Calculated properties

1. LaNiO3 in No. 167: r²SCAN volume 11.3 Å³/atom; vs lab value: volume 11.30 Å³/atom (diffraction)
2. ordered AlP0.5As0.5 in No. 160: GGA-PBEsol volume 21.6 Å³/atom
3. As2RbRu2 in No. 139: r²SCAN volume 22.8 Å³/atom
4. LaPb12Rh4 in No. 204: r²SCAN volume 27.1 Å³/atom
5. Ag3H4P3 in No. 15: r²SCAN volume 17.4 Å³/atom
6. AcCmIn2Po4 in No. 119: r²SCAN volume 39.0 Å³/atom
7. AlF5Mg in No. 15: r2SCAN+rVV10 volume 11.0 Å³/atom
8. rocksalt NTi in No. 225, at 6 GPa: GFN1-xTB (tight binding) volume 8.9 Å³/atom; vs lab value: NTi (Fm-3m) at ambient pressure: volume 9.49 Å³/atom (diffraction)
9. BaCuLuSe3 in No. 63: r²SCAN volume 25.2 Å³/atom
10. TlAlF6 in R-3: optB86b-vdW volume 12.7 Å³/atom
11. KRu2Sc4Te in No. 63: GGA-PBE volume 24.0 Å³/atom
12. AgNi in No. 141: PET-OMat-S (machine-learned potential) volume 14.1 Å³/atom